Calculations on tetragonal Al2 Co3 Mn1 [P4/mmm] with DFT-PBEsol yield an atomic volume of 11 Å3/atom. Calculations on monoclinic Br2 Cl1 H1 Na4 [P2/m] with r2SCAN+D4 yield an atomic volume of 23 Å3/atom. With DFT (LDA), we obtain for tetragonal Mg2 Ni1 Sc2 [I4/mmm] an atomic volume of 19 Å3/atom. With DFT (r2SCAN), we obtain for tetragonal Cl2 H2 Sr1 Yb1 [P4mm] an atomic volume of 18 Å3/atom. Calculations on monoclinic O6 Rh1 Sn1 Sr2 [P2₁/c] with DFT (r2SCAN) yield an atomic volume of 13 Å3/atom. Calculations on Hg3BeS4 [I-42m] with DFT (r2SCAN) yield an atomic volume of 22 Å3/atom. With DFT (r2SCAN), we obtain for tetragonal Ga2 Ir2 La1 [P4/nmm] an atomic volume of 19 Å3/atom. Calculations on orthorhombic As1 Ca1 Mn2 N1 [Cmcm] with DFT (r2SCAN) yield an atomic volume of 16 Å3/atom. With DFT (r2SCAN), we obtain for BaCa11 [P6/mmm] an atomic volume of 46 Å3/atom. Calculations on orthorhombic Ag1 Ni1 Ru1 Ta1 [Pmmm] with DFT (LDA) yield an atomic volume of 14 Å3/atom. With DFT (r2SCAN), we obtain for tetragonal Ca2 Ga4 Pd3 Pt1 [P-4m2] an atomic volume of 19 Å3/atom. With DFT (r2SCAN), we obtain for orthorhombic Ge2 Ta1 [Pnma] an atomic volume of 17 Å3/atom. In experiments on Ge2 Ta1 (P6222), the volume is 15.79 Å³/atom (diffraction). With DFT (r2SCAN), we obtain for trigonal C1 Hf1 In1 Nb1 [P-3m1] an atomic volume of 17 Å3/atom. With DFT (LDA), we obtain for tetrahedrite Cu₁₂Sb₄S₁₃ an atomic volume of 18 Å3/atom. Experimentally, Cu12Sb4S13 (I-43m) has a volume of 19.00 Å³/atom (295 K, diffraction). With r2SCAN+rVV10, we obtain for trigonal Bi4 S9 Y2 [P-3c1] an atomic volume of 26 Å3/atom. With DFT (r2SCAN), we obtain for orthorhombic Be1 Ta1 [Cmcm] an atomic volume of 13 Å3/atom. With SevenNet-l3i5 (machine-learned potential), we obtain for monoclinic Ca1 Ga1 Ir1 O6 Sr1 [Cm] (under uniaxial strain of -1% in the [001] direction) an atomic volume of 12 Å3/atom. Calculations on 1T-PtS2 [P-3m1] (+3% biaxial strain in the (10-10) plane) with SCAN+rVV10 yield an atomic volume of 20 Å3/atom. As measured, unstrained PtS2 (P-3m1) has a volume of 18.26 Å³/atom (diffraction). With DFT (r2SCAN), we obtain for tetragonal Ag3 Ga1 Pd4 [I4/mmm] an atomic volume of 16 Å3/atom. Calculations on tetragonal Ir1 Ta1 [P4/mmm] with HSE12s yield an atomic volume of 16 Å3/atom. When Ir1 Ta1 (Pmma) is measured, the volume is 15.47 Å³/atom (diffraction). Calculations on orthorhombic Ga1 Li3 P2 [Cmce] with DFT (r2SCAN) yield an atomic volume of 16 Å3/atom. Calculations on orthorhombic Bi1 O4 Sc1 [Cmmm] with DFT (r2SCAN) yield an atomic volume of 13 Å3/atom. Calculations on rhombohedral La5 Sb8 Y3 [R-3m] with DFT (r2SCAN) yield an atomic volume of 33 Å3/atom. With DFT-PBEsol, we obtain for hexagonal Ni1 P1 W1 [P-62m] an atomic volume of 12 Å3/atom. With DFT (r2SCAN), we obtain for tetragonal Al1 Ca1 Mg1 Y1 [P4mm] an atomic volume of 27 Å3/atom. Calculations on tetragonal Fe1 O4 Zr1 [I4/mcm] with r2SCAN+U yield an atomic volume of 10 Å3/atom. With DFT-PBEsol, we obtain for rhombohedral ordered CaSe₀.₅Te₀.₅ [R-3m] an atomic volume of 28 Å3/atom. With r2SCAN+rVV10, we obtain for monoclinic Ba1 Br6 Hg2 [C2/c] an atomic volume of 34 Å3/atom. With DFT (r2SCAN), we obtain for NaCd6F12 [R-3] an atomic volume of 14 Å3/atom. Calculations on monoclinic Al1 Cl4 Hg1 Na1 [P2₁/m] with r2SCAN+rVV10 yield an atomic volume of 29 Å3/atom. With DFT (r2SCAN), we obtain for Na2SrUS4 [I-4m2] an atomic volume of 25 Å3/atom. Calculations on MgV2O6 [C2/c] with r2SCAN+rVV10 yield an atomic volume of 13 Å3/atom. Experiment gives MgV2O6 (C2/m) a volume of 11.28 Å³/atom (diffraction).